Simulation summary

At the r2SCAN meta-GGA level, Mo4SeS7 in P63mc shows a heat of formation of -1.0 eV per atom. At the r2SCAN+rVV10 level, U2O3Br4 in C2/m shows a heat of formation of -2.4 eV per atom. At the DFT (PBEsol) level, TiMoSi4 in P4/mmm shows a heat of formation of -0.6 eV per atom. At the r2SCAN+D3(BJ) level, K2PF5 in I4mm shows a heat of formation of -2.7 eV per atom. According to r2SCAN+rVV10, Rb3Bi2PuTe6 in C2/m has a heat of formation of -1.0 eV per atom. According to PET-OMat-S (machine-learned potential), IrNiGe2 in Pmc21 has a heat of formation of -0.3 eV per atom. According to RPA@r2SCAN, PbZn2O3 in Immm has a heat of formation of -1.4 eV per atom. According to r2SCAN meta-GGA, TaSb4 in C2/c has a heat of formation of 0.1 eV per atom. At the r2SCAN meta-GGA level, Hf2Nb4In3C3 in C2/c shows a heat of formation of -0.6 eV per atom. According to r2SCAN meta-GGA, SrPdGaSi2 in I-4m2 has a heat of formation of -0.6 eV per atom. At the r2SCAN meta-GGA level, MnAu3Zn in P2_1/m shows a heat of formation of -0.3 eV per atom. According to DFT-LDA, Pb2Ti4O9Cl2 in C2/m has a heat of formation of -2.9 eV per atom. According to r2SCAN meta-GGA, BaMg2Ga4Al in R-3m has a heat of formation of -0.2 eV per atom. According to r2SCAN meta-GGA, Hf2RuPdBi2 in I-42d has a heat of formation of -0.5 eV per atom. At the r2SCAN+rVV10 level, LiTlTe2 in I-42d shows a heat of formation of -0.5 eV per atom. According to r2SCAN+rVV10, MgCo4Zn3 in P4/mmm (remark: doubtful: it includes the strain energy of another functional's geometry) has a heat of formation of 0.1 eV per atom. According to r2SCAN meta-GGA, Cu3ZnF8 in P1 has a heat of formation of -1.9 eV per atom. At the r2SCAN meta-GGA level, Au7Zn2Ga2 in C2/m shows a heat of formation of -0.1 eV per atom. At the r2SCAN meta-GGA level, K2NaUBr6 in Fm-3m (remark: doubtful: it includes the strain energy of another functional's geometry) shows a heat of formation of -1.9 eV per atom. At the r2SCAN+rVV10 level, SiO2 (silica) in P-1 shows a heat of formation of -3.0 eV per atom. Experiment gives SiO2 (α quartz, P3121) a formation enthalpy of -911 kJ/mol, or -3.15 eV/atom (298.15 K). At the r2SCAN+rVV10 level, C12H7Cl4NO2S in P-1 shows a heat of formation of -0.2 eV per atom. According to HSE06 hybrid DFT, Ca2GeTe2F2 in P-4m2 has a heat of formation of -2.1 eV per atom. At the r2SCAN+U level, BaMnV2O8 in C2/m shows a heat of formation of -2.5 eV per atom. At the r2SCAN+U+rVV10 level, MoF4 (molybdenum tetrafluoride) in P1 shows a heat of formation of -2.7 eV per atom. According to HSE06 hybrid DFT, ScMnCuPt in F-43m has a heat of formation of -0.7 eV per atom. At the r2SCAN meta-GGA level, Ti4Ni3Zn in R-3m shows a heat of formation of -0.3 eV per atom. According to HSE06 hybrid DFT, ScCo2Ga in Cmcm (remark: doubtful: it includes the strain energy of another functional's geometry) has a heat of formation of -0.3 eV per atom. According to DFT (PBEsol), V2B in I4/mcm has a heat of formation of -0.6 eV per atom. According to r2SCAN+rVV10, RbPrHgSe3 in Cmcm has a heat of formation of -1.4 eV per atom. At the HSE06 hybrid DFT level, Cs5GeSb2As in Pnma shows a heat of formation of -0.5 eV per atom. According to r2SCAN+rVV10, Au3NbTe4 in P2 has a heat of formation of -0.1 eV per atom. At the r2SCAN meta-GGA level, YbAl3 (ytterbium trialuminide) in Pm-3m shows a heat of formation of -0.4 eV per atom. Experimentally, it has a formation enthalpy of -130 kJ/mol (powder, direct calorimetry).